Task: estimate the vdW-DF3-opt2 result for BaYZn4 (Immm, No. 71).
Answer: density of electronic states g(E) within roughly 0.2 eV on either side of the Fermi level 0.744 states/eV per atom

Q: What does BEEF-vdW give for VCu2 (Immm, No. 71)?
A: The density of electronic states g(E) within roughly 0.2 eV on either side of the Fermi level is 0.797 states/eV per atom and the avg. Fermi velocity vF is 2.532 10⁵ m/s.

Q: What does HSE06 give for GaAl3N3Sb (Amm2, No. 38)?
A: The density of electronic states g(E) within roughly 0.2 eV on either side of the Fermi level is 0.107 states/eV per atom.

Task: estimate the GAM result for Mn3Ni (Pm-3m, No. 221) (remark: doubtful: a missing or small moment may come from starting with too little spin, or none).
Answer: density of electronic states g(E) within roughly 0.2 eV on either side of the Fermi level 1.441 states/eV per atom

Q: What does r2SCAN give for Ba2Mg3Si (R-3m, No. 166)?
A: The density of electronic states g(E) within roughly 0.2 eV on either side of the Fermi level is 0.645 states/eV per atom, the direction-averaged Drude plasma frequency is 3.574 eV, the in-plane Drude plasma frequency is 2.946 eV, the ωp ∥ c is 4.577 eV, the orientationally averaged ρλ figure of merit is 21.42 10⁻¹⁶ Ω m² and the ab-plane ρ × λ is 29.80 10⁻¹⁶ Ω m².

Q: What does LDA give for NiOBr (Pmmn)?
A: The density of electronic states g(E) within roughly 0.2 eV on either side of the Fermi level is 0.829 states/eV per atom and the largest single-site spin moment (m_max) is 0.000 Bohr magnetons.

Task: estimate the r2SCAN result for Yb2BiTe (R-3m) (remark: doubtful: it relaxed to a cell whose proportions differ from the given one's by over 8%).
Answer: density of electronic states g(E) within roughly 0.2 eV on either side of the Fermi level 0.391 states/eV per atom and avg. Fermi velocity vF 5.200 10⁵ m/s

Q: What does HSE06 give for CaAuZn2Si (I4mm) (-1.2% uniaxial strain along [100])?
A: The density of electronic states g(E) within roughly 0.2 eV on either side of the Fermi level is 0.270 states/eV per atom, the strain energy is 0.900 meV atom⁻¹ and the applied uniaxial stress (σ > 0 for tension) is -1.366 GPa.

Q: What does r2SCAN+SOC give for TaSi3C4 (P3m1, No. 156)?
A: The density of electronic states g(E) within roughly 0.2 eV on either side of the Fermi level is 0.279 states/eV per atom.

Task: estimate the HSE06 result for Ge3S2Se3Te (P3m1, No. 156).
Answer: density of electronic states g(E) within roughly 0.2 eV on either side of the Fermi level 0.243 states/eV per atom

Task: estimate the r2SCAN+rVV10 result for NbPtGe (P6_3mc, No. 186).
Answer: density of electronic states g(E) within roughly 0.2 eV on either side of the Fermi level 0.694 states/eV per atom

Task: estimate the HISS+SOC result for Ga2AlN2Sb (Cm).
Answer: density of electronic states g(E) within roughly 0.2 eV on either side of the Fermi level 0.160 states/eV per atom

Q: What does PBEsol give for Zr2AuGa3 (R-3m, No. 166) ((11-20) plane strained biaxially by +2.4%, remaining dimensions unchanged)?
A: The density of electronic states g(E) within roughly 0.2 eV on either side of the Fermi level is 0.548 states/eV per atom, the strain energy is 18.36 meV atom⁻¹ and the average of the two in-plane principal stresses (tension taken as positive) is 6.927 GPa.

Q: What does r2SCAN give for the (11-20) face of BaLaPd2Sb2 (P-3m1, No. 164) (6.8 Å thick layer)?
A: The density of electronic states g(E) within roughly 0.2 eV on either side of the Fermi level is 0.818 states/eV per atom.

Task: estimate the r2SCAN+SOC result for Ir4Cu3 (R3, No. 146) (under 20 GPa).
Answer: density of electronic states g(E) within roughly 0.2 eV on either side of the Fermi level 0.822 states/eV per atom

Task: estimate the r2SCAN result for HfTaTi2N4 (Pmm2, No. 25).
Answer: density of electronic states g(E) within roughly 0.2 eV on either side of the Fermi level 0.418 states/eV per atom

Task: estimate the r2SCAN result for Mn3Sn (P63/mmc).
Answer: density of electronic states g(E) within roughly 0.2 eV on either side of the Fermi level 0.800 states/eV per atom, spin polarisation in the vicinity of the Fermi level -51.90 % and largest single-site spin moment (m_max) 3.770 Bohr magnetons
When Mn3Sn (P63/mmc) is measured, the ordered moment is 3 μB (for Mn, by neutron diffraction).

Q: What does r2SCAN+rVV10 give for HfCo2B2 (I4/mmm, No. 139)?
A: The density of electronic states g(E) within roughly 0.2 eV on either side of the Fermi level is 0.328 states/eV per atom.

Task: estimate the optB88-vdW result for YZrCu2Ge2 (P-6m2, No. 187).
Answer: density of electronic states g(E) within roughly 0.2 eV on either side of the Fermi level 0.406 states/eV per atom

Q: What does PBEsol+SOC give for HfZn3Ga3 (R-3m, No. 166)?
A: The density of electronic states g(E) within roughly 0.2 eV on either side of the Fermi level is 0.275 states/eV per atom.

Task: estimate the SG4 result for La2Cu2GeAl (P-6m2, No. 187).
Answer: density of electronic states g(E) within roughly 0.2 eV on either side of the Fermi level 0.845 states/eV per atom

Task: estimate the HISS result for a (001) slab of Au2Ga5 (slab thickness of about 10 Å, indexed in the ordered cell, Au atoms nearest the surface replaced with Hg).
Answer: density of electronic states g(E) within roughly 0.2 eV on either side of the Fermi level 0.287 states/eV per atom

Task: estimate the HISS result for Ta2WNbC2 (Pm).
Answer: density of electronic states g(E) within roughly 0.2 eV on either side of the Fermi level 0.297 states/eV per atom

Q: What does WC give for HfCoGe2 (P4/nmm, No. 129)?
A: The density of electronic states g(E) within roughly 0.2 eV on either side of the Fermi level is 0.534 states/eV per atom.

Q: What does PBEsol give for L12 Pt3Al ((110) plane strained biaxially by -1.6%)?
A: The density of electronic states g(E) within roughly 0.2 eV on either side of the Fermi level is 0.635 states/eV per atom, the avg. Fermi velocity vF is 3.935 10⁵ m/s, the strain energy is 10.44 meV atom⁻¹ and the average of the two in-plane principal stresses (tension taken as positive) is -7.184 GPa.

Task: estimate the PBEsol result for MgIr2Ga2 (P4/mbm, No. 127) (under 1.5 GPa).
Answer: density of electronic states g(E) within roughly 0.2 eV on either side of the Fermi level 0.247 states/eV per atom

Task: estimate the r2SCAN result for MgAu5P (P4/mmm, No. 123).
Answer: density of electronic states g(E) within roughly 0.2 eV on either side of the Fermi level 0.336 states/eV per atom

Q: What does optB86b-vdW give for Pt2SSe2Te (P3m1, No. 156)?
A: The density of electronic states g(E) within roughly 0.2 eV on either side of the Fermi level is 0.249 states/eV per atom.

Q: What does rSCAN give for the (10-10) face of Y3ZnAl2 (P-3m1, No. 164) (4.4 Å thick layer)?
A: The density of electronic states g(E) within roughly 0.2 eV on either side of the Fermi level is 0.805 states/eV per atom.

Q: What does r2SCAN give for LaRu2Si2N (I4/mmm, No. 139) (+3% uniaxial strain parallel to [110])?
A: The density of electronic states g(E) within roughly 0.2 eV on either side of the Fermi level is 0.201 states/eV per atom, the strain energy is 8.034 meV atom⁻¹ and the applied uniaxial stress (σ > 0 for tension) is 5.510 GPa.

Q: What does HSE06 give for WNi2Au (P4/mmm, No. 123) (with the lattice vectors of WNi2Cu)?
A: The density of electronic states g(E) within roughly 0.2 eV on either side of the Fermi level is 0.360 states/eV per atom and the avg. Fermi velocity vF is 6.661 10⁵ m/s.

Q: What does r2SCAN give for BaCaMnZn2As2O2 (I4mm, No. 107)?
A: The density of electronic states g(E) within roughly 0.2 eV on either side of the Fermi level is 0.080 states/eV per atom, the spin polarisation in the vicinity of the Fermi level is 9.36 % and the largest single-site spin moment (m_max) is 4.314 Bohr magnetons.